Formula & Symmetry & System & measured & Theory & Volume [Å³/atom] \\
\hline
CsRb2CaF5 & Immm & - & - & r2SCAN meta-GGA & 21.2 \\
Cs2MgH4 & I4/mmm & +1.6% uniaxial strain along [100] & unstrained Cs2MgH4 (Pnma): volume = 23.59 Å³/atom (diffraction) & SevenNet-l3i5+D3(BJ) (machine-learned potential) & 19.2 \\